Calculated properties

| Formula | Space group | Theory | Remark | Result | observed |
|---|---|---|---|---|---|
| Rb2HgSnTe4 | I-42m, no. 121 | HSEsol | - | calculated Eg^dir 1.67 eV; crystal density 5.85 g/cm³; energy above the convex hull of competing phases -16 meV per atom | - |
| CaMg5S6 | C2/m, no. 12 | HSE06 hybrid DFT | - | calculated Eg^dir 4.53 eV; calculated fundamental gap including spin–orbit effects 4.10 eV | - |
| K2Ti8O17 | C2/m | r2SCAN meta-GGA | - | calculated Eg^dir 3.34 eV | - |
| Ba4Nb2O9 | P63/m, no. 176 | HSE06 hybrid DFT | - | calculated Eg^dir 5.16 eV; calculated fundamental gap including spin–orbit effects 5.16 eV | - |
| Bi2NiTiO6 | P21/c, no. 14 | HSE06 hybrid DFT | - | calculated Eg^dir 3.35 eV; calculated fundamental gap including spin–orbit effects 2.99 eV | - |
| BPS4 | P222, no. 16 | HSE06 hybrid DFT | - | calculated Eg^dir 3.56 eV; calculated fundamental gap including spin–orbit effects 3.41 eV | BPS4 (alloy, Ibam): band gap = 3.3 eV (UV-vis-NIR spectroscopy) |
| AgMnAs2O7 | C2, no. 5 | HSE06 hybrid DFT | - | calculated Eg^dir 1.88 eV | - |
| KEuSiS4 | P21/m | HSE06 hybrid DFT | - | calculated Eg^dir 0.40 eV | KEuSiS4 (P21): band gap = 1.72 eV |
| InAlO3 | R3m, no. 160 | HSE06 hybrid DFT | - | calculated Eg^dir 4.18 eV; calculated fundamental gap including spin–orbit effects 3.93 eV | - |
| Mg2Ni(SeO3)2Cl2 | C2/m | HSE06 hybrid DFT | - | calculated Eg^dir 4.38 eV | - |
| K2NiCl2F2 | C2/m, no. 12 | HSE06 hybrid DFT | - | calculated Eg^dir 5.31 eV | - |
| Ag2GeS3 | Imm2, no. 44 | r2SCAN meta-GGA | - | calculated Eg^dir 0.26 eV | Ag2GeS3 (Cmc21): smallest direct gap = 2.13 eV (powder, UV-vis diffuse reflectance) |
| K3PaV2Se6 | C2/m, no. 12 | HSE06 hybrid DFT | - | calculated Eg^dir 2.27 eV; calculated fundamental gap including spin–orbit effects 2.12 eV | - |
| Rb5US5 | C2/m | HSE06 hybrid DFT | - | calculated Eg^dir 2.53 eV | - |
| BaCaPb | Pnma, no. 62 | HSE06 hybrid DFT | - | calculated Eg^dir 0.64 eV; calculated fundamental gap including spin–orbit effects 0.36 eV | - |
| Al8SiO14 | Pmc21, no. 26 | HSE06 hybrid DFT | - | calculated Eg^dir 5.12 eV | - |
| NaTcCl4 | P-1, no. 2 | HSE06 hybrid DFT | - | calculated Eg^dir 3.00 eV | - |
| Sr2MgUO6 | P21/c, no. 14 | HSE06 hybrid DFT | - | calculated Eg^dir 4.04 eV; calculated fundamental gap including spin–orbit effects 3.73 eV; calculated spin-orbit-corrected direct band-gap energy 3.74 eV | - |
| C8H14N2O2 | P-1 | r2SCAN+rVV10 | - | calculated Eg^dir 3.31 eV | - |
| Cd2(BF4)As | I-42d, no. 122 | HSE06 hybrid DFT | - | calculated Eg^dir 3.13 eV; calculated fundamental gap including spin–orbit effects 2.94 eV | - |
| ScIn2S4 | C2/m, no. 12 | HSE06 hybrid DFT | - | calculated Eg^dir 2.69 eV | - |
| RbSm2Ag3Se5 | Cmcm | HSE06 hybrid DFT | 4f levels left out | calculated Eg^dir 1.99 eV | - |
| PbO2 | P-1 | r2SCAN meta-GGA | - | calculated Eg^dir 0.17 eV | - |
| Rb2Na2OsO6 | C2/m | HSE06 hybrid DFT | - | calculated Eg^dir 2.53 eV; calculated fundamental gap including spin–orbit effects 2.47 eV; calculated spin-orbit-corrected direct band-gap energy 2.47 eV | - |
| Ag2ZnPdF6 | P21/c | HSE06 hybrid DFT | - | calculated Eg^dir 3.32 eV; calculated fundamental gap including spin–orbit effects 3.24 eV | - |
| α-BeI2 | Ibam | r2SCAN+rVV10 | - | calculated Eg^dir 4.45 eV; calculated fundamental gap including spin–orbit effects 3.87 eV | - |
| T2-MgAl2C2 | P-3m1, no. 164 | HSE06 hybrid DFT | - | calculated Eg^dir 3.84 eV | - |
| Li2Ni(CO3)2 | P21/c | HSE06 hybrid DFT | - | calculated Eg^dir 5.97 eV | - |
| rhombohedral LaGaO3 | R-3c | HSE06 hybrid DFT | - | calculated Eg^dir 5.63 eV; calculated fundamental gap including spin–orbit effects 5.49 eV; crystal density 7.26 g/cm³; energy above the convex hull of competing phases 17 meV per atom | LaGaO3 (Pnma): band gap = 4.4 eV; LaGaO3 (orthorhombic perovskite, Pnma): band gap = 4.4 eV; LaGaO3 (perovskite, Pnma): density = 7.208 g/cm³ (from unit-cell volume) |
| AgZn2AlO4 | I-42m, no. 121 | HSE06 hybrid DFT | - | calculated Eg^dir 2.43 eV | - |
| KLuZnTe3 | Cmcm, no. 63 | HSE06 hybrid DFT | - | calculated Eg^dir 2.07 eV | - |
| RaMg2H6 | P4/mmm, no. 123 | HSE06 hybrid DFT | - | calculated Eg^dir 4.12 eV; calculated fundamental gap including spin–orbit effects 3.26 eV; calculated spin-orbit-corrected direct band-gap energy 4.13 eV | - |